| Compound | Symmetry | System | experiment | Functional | Result |
|---|---|---|---|---|---|
| Ti5Al2C2N | R-3m | - | - | r²SCAN | D_calc 4.28 g/cm3; formation energy ΔE_cp relative to the most competing phases 7 meV/atom; cohesion energy 6.10 eV/atom; total DOS at the Fermi energy 0.41 per eV per atom |
| Tl2TeSe4 | #12 | temperature: 300 | - | Boltzmann equation in PET-MAD, on a structure that the potential relaxed and DFT didn't | mode-averaged relative phonon linewidth ⟨Γ/ω⟩ (MLFF + BTE, 300 K) 9.4 % |
| CaSn3(111) | #221 | - | - | PBE | E_vac − E_F 3.62 eV |
| Th6PbSnC2 | Fm-3m | - | - | r²SCAN | net magnetic moment μ 0.00 μ_B/atom |
| wurtz-stannite Cu2CdSiSe4 | - | - | - | r²SCAN | net magnetic moment μ 0.00 μ_B/atom |
| AlB2-type ScB2 | P6/mmm | +3% shear strain between [11-20] and [0001] | - | r²SCAN | near-Fermi-level density of states (DOS, window half-width ≈ 0.2 eV) 0.281 states/eV per atom; average band velocity magnitude at E_F 6.298 10⁵ m/s; direction-averaged Drude plasma frequency 5.576 eV; bulk resistivity × MFP, directional mean 10.60 10⁻¹⁶ Ω m²; energy relative to the unstrained structure 5.338 meV/atom; τ_shear 5.684 GPa |
| ordered Zr0.5Ti0.5O2 | #11 | - | - | PBE | orientationally averaged effective hole mass (harmonic average) 2.034 mₑ |
| KLuS2 | #166 | - | - | PBEsol | Θ_D (elastic) 296.3 K |
| CaPb2Sn | #123 | - | - | r²SCAN | width of the photon-energy interval showing hyperbolic behaviour 0.00 eV; chroma 2; L* value 93; color coordinate a* 0.00; b* value 2; minimum ħω_p over polarizations 4.47 eV |
| Mg(BF4)2 | #164 | - | - | r²SCAN | average volume per atom 11.6 Å^3/atom |
| Sr3O2(O2) | #8 | - | - | r²SCAN | average volume per atom 16.1 Å^3/atom |
| TiZn3 | #225 | - | - | PET-OMat-S (machine-learned potential) | lowest optical phonon frequency at Γ (imaginary shown as negative) 148.6 cm^-1 |
| beta-Mg2Si | - | -1.5% biaxial strain in the (001) plane | unstrained Mg2Si (Fm-3m): volume 21.34 Å³/atom (diffraction) | LDA | average volume per atom 19.9 Å^3/atom |
| La2Se2S | #164 | - | - | r²SCAN | E_form -2.27 eV/atom |
| zinc-blende BeSe | F-43m | - | - | PBEsol | C44 67.70 GPa; Poisson's ratio from the Hill-averaged bulk and shear moduli 0.226; polycrystalline P-wave velocity 5.932 km/s; transverse elastic wave velocity in the polycrystal 3.531 km/s; Θ_D (elastic) 454.3 K |
| Sr3LaCo3O9 | P-6m2 | - | - | r²SCAN+U | D_calc 5.62 g/cm3 |